Calculated properties

| Compound | Space group | Case | experimental value | Functional | Remark | Result |
|---|---|---|---|---|---|---|
| Al2CGe | P63/mmc, no. 194 | - | - | DFT-PBEsol | - | frequency of the lowest Γ-point optical mode (negative values denote imaginary frequencies) 61.43 cm-1 |
| zinc-blende GaP | F-43m, no. 216 | at p = 0.5 GPa | GaP (F-43m) at ambient pressure: volume = 20.24 Å³/atom (diffraction) | GFN1-xTB (tight binding) | - | volume 22.4 Å^3/atom |
| Pb3O5Te | Cmc21, no. 36 | - | Pb3O5Te (cubic): density = 6.65 g/cm³ (powder, calculated from X-ray cell) | DFT-PBE | - | calculated density 6.60 g/cm3; E_hull (compound itself excluded from the hull) 40 meV per atom; E_coh 4.05 eV/atom |
| ZnSc3C | Pm-3m, no. 221 | - | - | DFT (r2SCAN) | - | volume 18.1 Å^3/atom |
| Cd2TeS | P-4m2, no. 115 | - | - | SCAN | - | E_mix (ref. CdTe and CdS, both F-43m) 39.65 meV per atom |
| L12 InAg3 | - | -1.5% biaxial strain parallel to (001), zero out-of-plane strain | - | DFT-PBEsol | - | frequency of the lowest Γ-point optical mode (negative values denote imaginary frequencies) 103.6 cm-1; phonon contribution to the basal-plane electrical resistivity at 300 K 4.523 μΩ cm; phonon contribution to the c-axis resistivity at 300 K 4.456 μΩ cm; λ 0.270; electron mean free path (EMFP) at 300 K 20.74 nm |
| Li2HfBr6 | P-31m | - | - | r2SCAN+rVV10 | - | net magnetic moment μ 0.00 Bohr magnetons per atom |
| CuAu-ordered GaAlAs2 | - | - | - | DFT (r2SCAN) | - | calculated band gap E_g 1.47 eV |
| PbAl3 | Pm-3m, no. 221 | - | - | rSCAN | - | volume 21.0 Å^3/atom |
| AuCs | Pm-3m, no. 221 | - | - | WC | - | effective mass of electrons 0.20 m₀ |
| ZrHfSi4N8 | Pm, no. 6 | - | - | hybrid DFT (HSE06) | - | calculated band gap E_g 3.37 eV |
| PdMnP | P-62m, no. 189 | - | - | DFT (r2SCAN) | - | calculated density 7.34 g/cm3; E_coh 4.11 eV/atom; density of states at the Fermi level 0.30 per eV per atom |
| cubic Li2S | - | - | volume = 15.62 Å³/atom (diffraction) | rev-vdW-DF2 | - | volume 15.4 Å^3/atom |
| CaHg(SeO3)2 | P21/c | - | - | hybrid DFT (HSE06) | - | calculated band gap E_g 4.62 eV |
| Nb2NaPTe2 | P-3m1, no. 164 | - | - | DFT-PBE | - | ΔE_f -0.68 eV/atom |
| scheelite-type VGdO4 | - | - | - | DFT (r2SCAN) | - | ΔE_f -3.23 eV/atom |
| ZnPt2Li | R3m, no. 160 | - | - | DFT (r2SCAN) | - | calculated density 13.52 g/cm3; E_hull (compound itself excluded from the hull) 143 meV per atom; E_coh 4.11 eV/atom; density of states at the Fermi level 0.46 per eV per atom |
| Al3Ni5 | Cmmm, no. 65 | - | density = 6.7 g/cm³ | DFT (r2SCAN) | - | calculated density 6.85 g/cm3; E_hull (compound itself excluded from the hull) -9 meV per atom; E_coh 4.81 eV/atom; density of states at the Fermi level 0.47 per eV per atom |
| Nb2TaZrN4 | P4mm, no. 99 | - | - | DFT (r2SCAN) | - | ΔE_f -1.30 eV/atom |
| TiWMoNi | F-43m | - | - | MACE-MPA-0 (machine-learned potential) | - | volume 14.6 Å^3/atom |
| CaBa2TeO6 | Fm-3m, no. 225 | - | density = 6.04 g/cm³ (perovskite-type, X-ray density) | DFT (r2SCAN) | - | calculated density 6.01 g/cm3; E_hull (compound itself excluded from the hull) -93 meV per atom; E_coh 5.18 eV/atom |
| AlInSbAs | P3m1, no. 156 | - | - | DFT-PBE | - | ΔE_f -0.22 eV/atom |
| SnNi4Ge | Pmn21, no. 31 | - | - | DFT (r2SCAN) | - | calculated band gap E_g 0.00 eV |
| AlLaO3 | P-6m2, no. 187 | - | AlLaO3 (perovskite, R-3c): band gap = 5.6 eV | DFT (r2SCAN) | - | calculated minimum direct band gap 2.671 eV |
| TlAgTe | Pnma | - | - | r2SCAN+rVV10 | - | net magnetic moment μ 0.00 Bohr magnetons per atom |
| Sr3RhO6 | R-3c | - | - | DFT (r2SCAN) | - | ΔE_f -2.17 eV/atom |
| AlZn | Fd-3m, no. 227 | - | - | DFT (LDA) | doubtful | density of states N(E) averaged over approximately E_F ± 0.2 eV 0.344 states/eV per atom |
| Ag2Ge2O3 | R-3m, no. 166 | at p = 4.5 GPa | - | HSE06@PBE | - | calculated minimum direct band gap 2.343 eV |
| wurtzite SiC | - | under biaxial strain of +3% in the (10-10) plane | unstrained SiC (2H, P63mc): band gap = 3.2 eV | GFN1-xTB (tight binding) | - | calculated band gap E_g 2.53 eV |
| BeMg2As2 | P-4m2, no. 115 | - | - | hybrid DFT (HSE06) | - | calculated band gap E_g 1.07 eV |
| InLiTe2 | R-3m, no. 166 | - | InLiTe2 (tetragonal, I-42d): density = 4.87 g/cm³ | r2SCAN+rVV10 | - | calculated density 5.82 g/cm3; E_coh 2.98 eV/atom; density of states at the Fermi level 0.049 per eV per atom |
| CaCN2 | R-3m, no. 166 | under biaxial strain of +0.8% in the (0001) plane | - | DFT (r2SCAN) | - | perpendicular strain ε_⊥ along the (0001) normal -0.417 % |